DFT results

K2CuSb in Cmcm, No. 63, spin-paired calculation by r2SCAN → ρ_calc 3.36 g/cm³, E_coh per atom 2.45 eV atom⁻¹
LaCrP2O8 in P-3, neutral Cr-on-P antisite, 36-atom cell, from the pure elements by r2SCAN (remark: doubtful: the run may have ended in a false, metastable or unconverged electronic or spin state) → formation energy E_f 2.93 eV
LiNbO3-type MgSnO3, Al_Sn center, defect formation energy minimized over growth conditions by r2SCAN with HSE06 band edges → formation energy (charge +3, Fermi level at VBM) 0.60 eV
(0001) FePt3 surface in P63/mmc, No. 194, 8.9 Å thick by TASK → highest spin magnetic moment among all atomic sites 3.671 μ_B
AgPtBr2F4 in C2/m, No. 12 by r2SCAN → average Bader charge of Ag 0.87 e, average Bader charge of Pt 1.60 e, average Bader charge of Br -0.01 e, average Bader charge of F -0.61 e
TaPd3Au2 in Cmmm by r2SCAN → imaginary dielectric function ε2 (interband only) at 3 eV 25, imaginary dielectric function ε2 (interband only) at 5 eV 6.2
P63/mmc Sr(10-10) on F-43m InP(110), fit 4 by r2SCAN+rVV10 (remark: this method failed a lab check: work of separation) → separation work 1.92 J m-2
Li3Pd2Sb in I41/amd, No. 141 by r2SCAN → density of states at the Fermi level with spin-orbit coupling 0.23 per eV per atom
La2CoTiO6 in P21/c, at 600 K by r2SCAN+U → ω at 50% κph accumulation (100 nm grains) 58 cm-1, ω at 90% κph accumulation (100 nm grains) 229 cm-1
CeAl2PuO6 in C2 by r2SCAN+U shifted to the HSE06 gap → 589 nm refractive index along an indicatrix axis inclined at 18° to b 2.12, refractive index at 589 nm at 18° to the c axis 2.12, refractive index at 589 nm nearly normal to the bc plane 2.18
Sb2TeSe2 in R3m, No. 160 by HSE06 → calculated min. direct gap 0.64 eV, calculated Eg (with SOC) 0.33 eV, calculated minimum direct band gap with spin-orbit coupling 0.33 eV
In2AsP in P-4m2, No. 115, H_i center by HSE06 → (1+/0) thermodynamic transition level above the valence band edge 0.88 eV, (1+/0) thermodynamic transition level below the conduction band edge 0.00 eV
HgAu2F8 in P4/mcc, No. 124 by r2SCAN shifted to the HSE06 gap → long-wavelength limit of the optical refractive index n∞ 1.71, ε_inf 2.94, refractive index at a wavelength of 589 nm 1.75, long-wavelength Δn 0.103, birefringence Δn at 589 nm 0.113, Abbe value 31
Ca2TiSnSi2O10 in P-1, No. 2 by r2SCAN → B/G 1.90, longitudinal sound velocity vL 7.33 km s⁻¹, transverse acoustic velocity 4.08 km s⁻¹, mean sound speed 4.54 km s⁻¹, Debye temperature 592 K, κL,min 1.7 W/m·K
zircon TbVO4 by r2SCAN → shear modulus μ 52.9 GPa, elastic modulus 141 GPa, Poisson's ratio (μ) 0.33, ρ_calc 5.64 g/cm³, B 140 GPa, universal anisotropy factor AU 2.8; vs lab value: bulk modulus = 122 GPa (zircon, powder, 300 K, high-pressure synchrotron XRD)
YPd6Sn in P4/mmm, No. 123 by r2SCAN → bulk modulus K 151 GPa
Ca2Pt2Sb in C2/c, No. 15 by r2SCAN → Sb quadrupolar coupling constant CQ (absolute value) 133 MHz, highest-frequency Sb NQR line 36.8 MHz
Sr3Te2S in I4/mmm, No. 139, Vac_Sr center, Wyck. 2a, frac. coords. 0 0 0 by r2SCAN+rVV10 with HSE06 band edges → (1-/2-) thermodynamic transition level above the valence band edge 0.68 eV, (1-/2-) thermodynamic transition level below the conduction band edge 1.82 eV
La3BiNTe in P21/m, No. 11 by r2SCAN+rVV10 → Te 5p partial density of states at the Fermi level per eV per Te atom 0.059
MgZnSi2N4 in I-4 by HSE06 → calculated VBM–CBM gap 4.57 eV
BaLaAgO3 in P21/m, No. 11 by r2SCAN → square root of the per-axis mean-square displacement (MSD) of Ag at 0 K 0.048 Å, square root of the per-axis mean-square displacement (MSD) of Ba at 0 K 0.042 Å, square root of the per-axis mean-square displacement (MSD) of La at 0 K 0.035 Å, square root of the per-axis mean-square displacement (MSD) of O at 0 K 0.063 Å
La4Rh12B3As in Im-3m by r2SCAN → absorption cross section per particle volume (C_abs/V) for a small sphere immersed in water, 400 to 700 nm 12 μm²/μm³, absorption cross section per particle volume (C_abs/V) for a small sphere immersed in water, 700 to 1350 nm 3.2 μm²/μm³
CrH2Cl6 in C2/c, No. 15 by HSE06 → calculated min. direct gap 1.15 eV
ScV(PO4)2 in C2/m, No. 12 by r2SCAN+U → square root of the per-axis mean-square displacement (MSD) of Sc at 298 K 0.075 Å, square root of the per-axis mean-square displacement (MSD) of V at 298 K 0.064 Å, square root of the per-axis mean-square displacement (MSD) of P at 298 K 0.062 Å, square root of the per-axis mean-square displacement (MSD) of O at 298 K 0.080 Å
Fe3Ni in P2/m, No. 10 by r2SCAN → μ0M 2.29 T, spin polarization ratio at the Fermi level -55 %
film of tetragonal MoO2(101) on AgAlTe2(101) by r2SCAN+rVV10 → shortest distance across the interface 1.77 Å, interfacial dipole shift -1.34 eV
Cu6TaNbS8 in P-4m2, No. 115, electrons in the conduction band by HSE06 + spin-orbit coupling → S (900 K, doping 1e+18 cm⁻³) -730 μV/K, S (900 K, doping 1e+19 cm⁻³) -531 μV/K, S (900 K, doping 1e+20 cm⁻³) -335 μV/K, S (900 K, doping 1e+21 cm⁻³) -145 μV/K
zinc-blende GaAs, Si_As-B_Ga by HSE06 (remark: B_Ga–Si_As(-1) can rearrange into a lower defect) → total spin moment for q = -1 0 μ_B
MnPt9Sn2 in P4/mmm, No. 123 by r2SCAN → μ0M 0.32 T, spin polarization ratio at the Fermi level 7 %
Na2ZnV2O7 in P-421m, electrons by HSE06 + spin-orbit coupling (remark: The electrons are so heavy that they may hop rather than move in bands, which the calculation assumes) → S (300 K, doping 1e+18 cm⁻³) -812 μV/K, S (300 K, doping 1e+19 cm⁻³) -614 μV/K, S (300 K, doping 1e+20 cm⁻³) -415 μV/K, S (300 K, doping 1e+21 cm⁻³) -212 μV/K
Ca2MgS3 in Immm, No. 71 by r2SCAN → bulk modulus K 66 GPa
Cmcm BaPd(010) on F-43m BeS(110) by r2SCAN+rVV10 (remark: this method failed a lab check: work of separation) → separation work 0.429 J m-2